DFT (r2SCAN) predicts that Mo2Nb4Ta3 [C2/m, monoclinic] has a mean atomic volume of 17.4 A^3/atom.
RPBE predicts that a (510)-oriented surface of Mn3Pd7 [C2/m, monoclinic] has a RPBE adsorption energy of C of 3.03 eV.
DFT (r2SCAN) predicts that Mg14MnY [Amm2, orthorhombic] has a plasma energy of 4.11 eV, a square root of the mean-square Fermi velocity of 5.66 ×10⁵ m/s, a ρλ of 18.1 ×10⁻¹⁶ Ω m², a minimum plasma frequency of 3.08 eV, a largest intraband plasma frequency of 4.64 eV and a best-axis ρλ of 14.7 ×10⁻¹⁶ Ω m².
r2SCAN+rVV10 gives Bi4ScSi [P-1, triclinic] a theoretical density of 8.79 g/cm³, a formation energy with respect to competing phases of 70 meV atom⁻¹, a cohesion energy of 3.43 eV/atom and a DOS at the Fermi level of 0.50 per eV per atom.
DFT (r2SCAN) gives C2MoU [Pnma, orthorhombic] a Mo-site Vzz of 7.45 ×10²¹ V/m², an EFG asymmetry parameter η at the Mo site of 0.63, a modulus of the molybdenum nuclear quadrupole coupling e²Qq/h of 3.96 MHz and a highest pure quadrupole resonance frequency of molybdenum of 1.11 MHz.
r2SCAN+rVV10 predicts that BiGa2I6K [R3, rhombohedral] has a hull distance of 119 meV atom⁻¹, a cohesion energy of 2.44 eV/atom, a theoretical density of 4.59 g/cm³ and a formation enthalpy with spin-orbit coupling of -0.581 eV/atom.
r2SCAN + SOC gives Li2CrCl4 [C2/m] a magnetocrystalline anisotropy K of 0.38 MJ/m³ and an E_MAE of 0.33 meV per magnetic atom.
DFT (r2SCAN) predicts that AlGeSc2 [P21/m, monoclinic] has a modulus of the germanium nuclear quadrupole coupling e²Qq/h of 9.06 MHz and a highest pure quadrupole resonance frequency of germanium of 1.51 MHz.
strained cells' stresses (r2SCAN+rVV10) gives CsNO3 [Pmmn, orthorhombic] a P-wave modulus M as provided to AMSET of 41 GPa.
r2SCAN+rVV10 shifted to the HSE06 gap gives Cs2SiOSe2 [C2/m] a long-wavelength index of refraction of 1.87, an ε_inf of 3.51, an optical constant n at 589 nm of 1.93, a birefringence in the long-wavelength limit of 0.197, a 589 nm birefringence of 0.233 and an Abbe number Vd of 22.
r2SCAN+U gives K2CrCl5·H2O [Pnma, orthorhombic] a r.m.s. amplitude of vibration of potassium parallel to the a axis at 298 K of 0.194 angstrom, a r.m.s. amplitude of vibration of potassium parallel to the b axis at 298 K of 0.168 angstrom, an rms displacement of K along c at 298 K of 0.193 angstrom, a r.m.s. amplitude of vibration of chromium parallel to the a axis at 298 K of 0.121 angstrom, a r.m.s. amplitude of vibration of chromium parallel to the b axis at 298 K of 0.124 angstrom and an rms displacement of Cr along c at 298 K of 0.133 angstrom.
DFT (r2SCAN) gives O19Ta7Y [P-6c2, hexagonal] (calculated at 300 K) a lattice thermal conductivity along the a axis within a single 100 nm grain of 1.5 W/m·K, a κL ∥ b (within one 100 nm grain) of 1.5 W/m·K and a lattice thermal conductivity along the c axis within a single 100 nm grain of 2.1 W/m·K.
r2SCAN with HSE06 band edges predicts that the Zn(N) defect in N2Sr2Zn [I4/mmm, tetragonal] has an unpaired-spin count for q = +1 of 0.00, an unpaired-spin count for q = 0 of 1 and an unpaired-spin count for q = -1 of 2.
r2SCAN with HSE06 band edges gives the v(Al) defect in Al2Cu2S3Te [C2, monoclinic] (Δμ at the growth limit of lowest defect ΔHf) a ΔEf(q = -3) with the Fermi energy at the VBM of 6.46 eV.
DFT (r2SCAN) gives AuNTi2Zr [P4/mmm, tetragonal] a L* value of 77, a CIELAB a* of 2, a b* (CIELAB color) of -1 and a CIELAB chroma C* of 2.
DFT (LDA) gives AlN [P63/mmc] a computed minimum direct band gap of 5.539 eV. When AlN (F-43m) is measured, the smallest direct gap is 5.93 eV (film, spectroscopic ellipsometry).
r2SCAN+rVV10 shifted to the HSE06 gap gives ordered Mg0.5Cd0.5Te [P3m1, trigonal] a computed E_onset − Eg of 0.12 eV, a direct absorption onset at α = 10 μm⁻¹ of 2.69 eV, a direct-transition absorption coefficient α(589 nm) of 2.5 per μm and an ideal solar cell efficiency η (thickness L = 0.5 μm, direct absorption) of 21.8 %.
r2SCAN+rVV10 predicts that Nb2PdS4Se2 [C2/m, monoclinic] (calculated at 300 K) has a lattice thermal conductivity along the a axis within a single 100 nm grain of 1.1 W/m·K, a κL ∥ b (within one 100 nm grain) of 16 W/m·K and a lattice thermal conductivity along the c axis within a single 100 nm grain of 5.3 W/m·K.
DFT (r2SCAN) gives BiClMnS2 [Pnma, orthorhombic] a constant-volume specific heat capacity at 298 K of 0.323 J g⁻¹ K⁻¹.
DFT (r2SCAN) predicts that CaSi3Zn4 [P4/mmm, tetragonal] has an unscreened intraband plasma energy of 3.60 eV, a lowest bare plasma energy over all polarisations of 3.03 eV, a lowest plasmon excitation energy of 14.81 eV, a solar absorptance αs (opaque) of 46 %, a light transmittance τv of a 10 nm layer of 16 % and a spectral width of the indefinite-permittivity range of 0.00 eV.
DFT (r2SCAN) predicts that Ga3RuSi2Y3 [P-62m, hexagonal] has a mean Y Bader volume of 15.4 Å3, a mean Ru Bader volume of 22.4 Å3, a mean Ga Bader volume of 17.8 Å3 and a mean Si Bader volume of 25.6 Å3.
DFT (r2SCAN) predicts that CsO6PoSb [Imma, orthorhombic] has a Cs-site Vzz of 0.50 ×10²¹ V/m², an EFG asymmetry parameter η at the Cs site of 0.60, a modulus of the cesium nuclear quadrupole coupling e²Qq/h of 0.042 MHz, a highest pure quadrupole resonance frequency of cesium of 0.009 MHz, a Sb-site Vzz of -6.35 ×10²¹ V/m² and an EFG asymmetry parameter η at the Sb site of 0.17.
DFT (r2SCAN) gives Ag3AuSe2 [R32] (-2% uniaxial strain along [11-20]) a strain energy of 0.617 meV atom⁻¹ and a σ_uniaxial (tensile > 0) of -0.429 GPa.
DFT (r2SCAN) gives Pd6Pt2Sn [C2/m] an imaginary part of the interband dielectric function at 3 eV of 11 and an imaginary part of the interband dielectric function at 5 eV of 5.3.